DFT results

crystal & symmetry & case & expt. & theory & remark & result \\
\hline
Y$_{6}$CaTe$_{8}$ & Fm$\bar{3}$m, no. 225 & - & - & r²SCAN+rVV10 & - & energy above hull 24 meV/atom; cohesive energy 4.88 eV/atom; states at Fermi level 0.32 per eV per atom; unenhanced Sommerfeld coefficient 11.2 mJ/(mol K²); density 5.74 g/cm³; formation energy with spin-orbit coupling -1.654 eV/atom \\
Cr$_{4}$CoMgO$_{8}$ & F$\bar{4}$3m, no. 216 & - & - & r²SCAN+U & - & isochoric heat capacity (50 K) 15 J/(mol K); isochoric heat capacity (100 K) 67 J/(mol K); isochoric heat capacity (200 K) 181 J/(mol K); isochoric heat capacity (298 K) 249 J/(mol K); isochoric heat capacity (600 K) 319 J/(mol K); isochoric heat capacity (1000 K) 337 J/(mol K) \\
CaHfRu6B4 & Pmmm & - & - & r2SCAN & - & energy above hull 65 meV/atom; cohesive energy 6.33 eV/atom; states at Fermi level 0.58 per eV per atom; unenhanced Sommerfeld coefficient 16.3 mJ/(mol K²); density 9.37 g/cm³; formation energy with spin-orbit coupling -0.410 eV/atom \\
a-La$_{0.58}$Nb$_{0.42}$O$_{1.92}$ & - & - & - & r²SCAN+rVV10 & a learned potential made the glass & vibrational entropy at 300 K 2.78 k_B per atom; zero-point energy 60.8 meV/atom \\
AlWNb$_{6}$ & Amm2, no. 38 & - & - & r2SCAN & - & energy above hull 44 meV/atom; cohesive energy 6.37 eV/atom; states at Fermi level 0.75 per eV per atom; unenhanced Sommerfeld coefficient 14.16 mJ/(mol K²); density 9.18 g/cm³; formation energy with spin-orbit coupling -0.098 eV/atom \\
Nb$_{8}$Zr & I4/mmm, no. 139 & - & - & r²SCAN, harmonic & - & ratio of the lowest phonon gap's upper edge to its lower (1 if there is no gap) by r2SCAN 1; zero-point energy by r2SCAN 25.7 meV per atom; vibrational entropy at 298 K by r2SCAN 333.9 J/(mol K) \\
Pt$_{3}$Ni & Pm$\bar{3}$m, no. 221 & constrained to the TaPt$_{3}$ lattice & - & PBEsol+DMFT & - & electronic heat capacity coefficient γ 22.744 mJ/(mol K²) \\
a-Sb$_{0.56}$Se$_{0.44}$ & - & - & - & r²SCAN+rVV10 & a learned potential made the glass & vibrational entropy at 300 K 5.54 k_B per atom; zero-point energy 20.5 meV/atom \\
CoPrC$_{2}$ & Cc, no. 9 & - & - & PBEsol+DMFT & doubtful: the k-mesh, or the interpolation on it, may be too coarse & electronic heat capacity coefficient γ 2.232 mJ/(mol K²) \\
NbInO$_{3}$ & R$\bar{3}$, no. 148 & - & - & r²SCAN+rVV10 & - & isochoric heat capacity (50 K) 29.0 J/(mol K); isochoric heat capacity (100 K) 51.5 J/(mol K); isochoric heat capacity (200 K) 82.5 J/(mol K); isochoric heat capacity (298 K) 99.0 J/(mol K); isochoric heat capacity (600 K) 116.5 J/(mol K); isochoric heat capacity (1000 K) 121.5 J/(mol K) \\
MnCuAg$_{2}$F$_{8}$ & I$\bar{4}$m2, no. 119 & - & - & r²SCAN+U & - & energy above hull 129 meV/atom; states at Fermi level 0.24 per eV per atom; unenhanced Sommerfeld coefficient 7.0 mJ/(mol K²); density 5.05 g/cm³ \\
La2Zn5Sn & Cmcm & - & - & r2SCAN & - & energy above hull 1 meV/atom; cohesive energy 2.83 eV/atom; states at Fermi level 0.47 per eV per atom; unenhanced Sommerfeld coefficient 8.80 mJ/(mol K²); density 6.96 g/cm³; formation energy with spin-orbit coupling -0.522 eV/atom \\
2H-indium monoarsenide (InAs) & - & - & InAs (F-43m): linear thermal expansion coefficient = 4.52 10⁻⁶/K (298 K), Grüneisen parameter = 0.57 (high-temperature value, thermal expansion), heat capacity = 47.8 J/(mol K) (300 K), standard entropy = 17.85 cal/(mol K) (298 K); InAs (zincblende, F-43m): linear thermal expansion coefficient = 4.52 10⁻⁶/K (300 K) & PBEsol & - & lowest optical phonon at the zone centre (negative if imaginary) 37.03 cm⁻¹; thermal expansion coefficient across the c axis at 300 K 4.624 10⁻⁶/K; thermal expansion coefficient along the c axis at 300 K 5.175 10⁻⁶/K; mean Grüneisen parameter at 300 K 0.571; heat capacity at constant pressure at 300 K 47.70 J/(mol K); entropy at 298.15 K 78.78 J/(mol K) \\
K2PbNi(NO2)6 & Fm-3 & - & - & r²SCAN+U & - & isochoric heat capacity (50 K) 132 J/(mol K); isochoric heat capacity (100 K) 246 J/(mol K); isochoric heat capacity (200 K) 343 J/(mol K); isochoric heat capacity (298 K) 389 J/(mol K); isochoric heat capacity (600 K) 471 J/(mol K); isochoric heat capacity (1000 K) 513 J/(mol K) \\
NbFeMn$_{2}$O$_{6}$ & R3, no. 146 & - & - & a learned potential, quasi-harmonic to first order, at constant pressure, without any electrons' part, on a structure that the potential relaxed and DFT didn't & - & heat capacity at constant pressure at 300 K by a learned potential 198 J/(mol K) \\
PdLa$_{5}$Se$_{4}$ & I4/mmm, no. 139 & - & - & r²SCAN+rVV10 & - & energy above hull 38 meV/atom; cohesive energy 5.59 eV/atom; states at Fermi level 0.69 per eV per atom; unenhanced Sommerfeld coefficient 16.2 mJ/(mol K²); density 6.61 g/cm³ \\
Zn$_{5}$Ni$_{6}$Si & Immm, no. 71 & - & - & r2SCAN & - & energy above hull 0.0 meV/atom; cohesive energy 3.65 eV/atom; states at Fermi level 0.37 per eV per atom; unenhanced Sommerfeld coefficient 10.3 mJ/(mol K²); density 8.55 g/cm³ \\
rock-salt TaC & Fm-3m & - & linear thermal expansion coefficient = 6.29 10⁻⁶/K (fcc), heat capacity = 36.72 J/(mol K) (298 K, quoted from the NIST Chemistry WebBook), standard entropy = 42.258 J/(mol K) (298 K) & PBEsol & - & mean linear thermal expansion coefficient at 300 K 5.157 10⁻⁶/K; mean Grüneisen parameter at 300 K 1.916; heat capacity at constant pressure at 300 K 37.22 J/(mol K); entropy at 298.15 K 40.70 J/(mol K) \\
Pt$_{7}$V & Fm$\bar{3}$m, no. 225 & at p = 2 GPa & - & PBEsol+DMFT & - & electronic heat capacity coefficient γ 47.032 mJ/(mol K²) \\
Co$_{2}$USi$_{2}$ & I4/mmm, no. 139 & - & - & r2SCAN & - & cohesive energy 5.47 eV/atom; states at Fermi level 0.55 per eV per atom; unenhanced Sommerfeld coefficient 6.50 mJ/(mol K²); density 9.26 g/cm³; formation energy with spin-orbit coupling -0.631 eV/atom \\
Y3RhPd2InSn2 & Amm2 & - & - & r2SCAN & - & energy above hull 1 meV/atom; cohesive energy 4.84 eV/atom; states at Fermi level 0.47 per eV per atom; unenhanced Sommerfeld coefficient 9.99 mJ/(mol K²); density 8.04 g/cm³; formation energy with spin-orbit coupling -0.955 eV/atom \\
Al$_{9}$Ni$_{3}$Mg & C2/m, no. 12 & - & - & r2SCAN & - & energy above hull 54 meV/atom; cohesive energy 4.02 eV/atom; states at Fermi level 0.26 per eV per atom; unenhanced Sommerfeld coefficient 7.9 mJ/(mol K²); density 3.90 g/cm³ \\
Ti$_{6}$ON & P$\bar{3}$1c, no. 163 & - & - & r2SCAN & - & energy above hull 17 meV/atom; cohesive energy 5.77 eV/atom; states at Fermi level 0.48 per eV per atom; unenhanced Sommerfeld coefficient 9.04 mJ/(mol K²); density 4.84 g/cm³ \\
Ti3Cu3O & Fd-3m & - & - & r2SCAN & - & energy above hull 5 meV/atom; cohesive energy 4.99 eV/atom; states at Fermi level 0.61 per eV per atom; unenhanced Sommerfeld coefficient 10.15 mJ/(mol K²); density 6.68 g/cm³ \\